DFT results

BaSr2BN3 (P4/mmm) by vdW-DF3-opt2 -> mean atomic volume 19 Å³ per atom
NaNb6Se8 (P-3) by DFT-r2SCAN -> mean atomic volume 21 Å³ per atom
Co2Ru2MoNb (Cm), -0.5% (001) biaxial strain by DFT-PBEsol -> mean atomic volume 13 Å³ per atom
NixCo1−xTiO3 (x = 0.5) (R-3), random alloy by r2SCAN+U -> mean atomic volume 10 Å³ per atom
AlInGa2As3Sb (Amm2) by HISS+SOC -> mean atomic volume 25 Å³ per atom
La2Na2SSe3 (P3m1) by DFT-HSE06 -> mean atomic volume 28 Å³ per atom
4H-aluminum nitride (P63mc) by DFT-r2SCAN -> mean atomic volume 10 Å³ per atom
Zn2AgZr3 (P4/mmm) by DFT-PBEsol -> mean atomic volume 18 Å³ per atom
MoP4 (molybdenum tetraphosphide) (C2/m) by vdW-DF3-opt1 -> mean atomic volume 16 Å³ per atom
In6Cd2Sr2O12Te (Fmm2) by SevenNet-0 (machine-learned potential) -> mean atomic volume 22 Å³ per atom
NiAl (nickel monoaluminide) (P213) by DFT-PBEsol -> mean atomic volume 12 Å³ per atom [expt.: NiAl (Pm-3m): volume = 11.96 Å³/atom (diffraction)]
HgCdTe2 (Pnma) by HSE06+D3 -> mean atomic volume 32 Å³ per atom
HfZr2CN2 (Imm2) by DFT-r2SCAN -> mean atomic volume 12 Å³ per atom
ZrGe (zirconium monogermanide) (P63/mmc), input structure: wurtzite (B4) by PET-OMAD-S (machine-learned potential) -> mean atomic volume 25 Å³ per atom
Rh5W3 (Amm2), at p = 1.5 GPa by DFT-PBEsol -> mean atomic volume 14 Å³ per atom
PbZrO3 (lead zirconate) (Amm2) by PET-MAD-S 1.6 (machine-learned potential) -> mean atomic volume 15 Å³ per atom [expt.: volume = 14.36 Å³/atom (diffraction)]